We ran r2SCAN+rVV10 on CuMnInTe3 (Cm) and found that its electron density of states mass is 0.83 m_e, its effective density of conduction states at 300 K is 1.9e+19 per cm³, its distance to the next conduction band of its spin is 0.11 eV, its hole mass is 0.72 m_e, its hole density of states mass is 1.9 m_e and its effective density of valence states at 300 K is 6.7e+19 per cm³. When LiBa2As2 (C2/m) is calculated with r2SCAN+rVV10, the volume is 29.0 Å³/atom. We ran HSE06 on K2LiMnO4 (#12) and found that its theoretical band gap is 3.58 eV. When Mg2O6SrTe (#148) is calculated with r2SCAN+D4, the static dielectric constant is 11.2. When CoCrSe2 (#25) is calculated with HSE06, the theoretical band gap is 0.00 eV. We ran r2SCAN+rVV10 on Br6PaPd (#12) and found that its net magnetic moment is 0.00 μB/atom. When Ca3Mg6Si3Sn2 (#176) is calculated with HSE06, the theoretical band gap is 0.47 eV. When AlGa2Y6 (#71) is calculated with r²SCAN, the nearest neighbours (Ga–Ga) is 2.52 Å, the nearest neighbours (Y–Ga) is 2.87 Å and the nearest neighbours (Y–Al) is 3.16 Å. When Co4NiS8 (#216) is calculated with r²SCAN, the highest phonon frequency is 388 cm-1, the mean phonon frequency is 249 cm-1, the Debye temperature of the mean phonon frequency is 478 K, the widest phonon gap is 20 cm-1, the zero point energy is 46.4 meV/atom and the isochoric specific heat at 298 K is 0.517 J/(g K). When holes in chalcostibite copper antimony disulphide (#62) is calculated with r2SCAN with spin–orbit coupling (remark: The undoped crystal's own electrons and holes change the coefficient by 10 μV/K or more up to 10¹⁹ per cm³ at 900 K, and the second set's often at heavier doping and lower temperature too. Those values, of which some even have their sign reversed, hang on the gap, and on giving electrons and holes the same relaxation time. r2SCAN usually makes a gap too narrow), the Seebeck coefficient at 300 K (doping 1e+18 per cm³) is 644 μV/K, the Seebeck coefficient at 300 K (doping 1e+19 per cm³) is 447 μV/K, the Seebeck coefficient at 300 K (doping 1e+20 per cm³) is 254 μV/K and the Seebeck coefficient at 300 K (doping 1e+21 per cm³) is 104 μV/K. When Ge4V3Zr2 (#14) is calculated with r²SCAN, the magnetisation is 0.042 T and the spin polarisation at Fermi level is 16 %. We ran OFR2 on bcc wolfram (+2.25% uniaxial strain along [110]) and found that its density of states within about 0.2 eV of the Fermi level is 0.446 states/eV per atom, its mean Fermi velocity is 8.128 10⁵ m/s, its Drude plasma energy (mean over directions) is 7.494 eV, its resistivity times mean free path, ρλ (mean over directions) is 8.499 10⁻¹⁶ Ω m² and its uniaxial stress, positive in tension is 8.001 GPa. Experiment gives W (Im-3m) a product of resistivity and mean free path of 10.1 10⁻¹⁶ Ω m² (film, by Fuchs' model, Fuchs-Sondheimer fit of resistivity against thickness). Experiment gives unstrained W (Im-3m) a plasma energy of 6.4 eV. We ran r2SCAN+U on FeO6OsRb (#149) and found that its Curie Weiss temperature is -38 K. When Mg3Pd2Ti (#227) is calculated with r²SCAN, the reflectance (450 nm) is 64 %, the reflectance (550 nm) is 62 %, the reflectance (633 nm) is 59 % and the reflectance (650 nm) is 59 %. When FH6NaO6Te (#146) is calculated with r2SCAN+rVV10 and r2SCAN (remark: signs depend on the cell's orientation), the piezoelectric strain coefficient (d11) is -2.2 pC/N, the piezoelectric strain coefficient (d14) is -0.1 pC/N, the piezoelectric strain coefficient (d15) is -0.8 pC/N, the piezoelectric strain coefficient (d22) is -0.5 pC/N, the piezoelectric strain coefficient (d31) is 0.7 pC/N and the piezoelectric strain coefficient (d33) is 7.2 pC/N. When MgMnNi4 (#216) is calculated with r²SCAN, the permittivity at 633 nm (ε1) is -9.6 and the permittivity at 633 nm (ε2) is 17.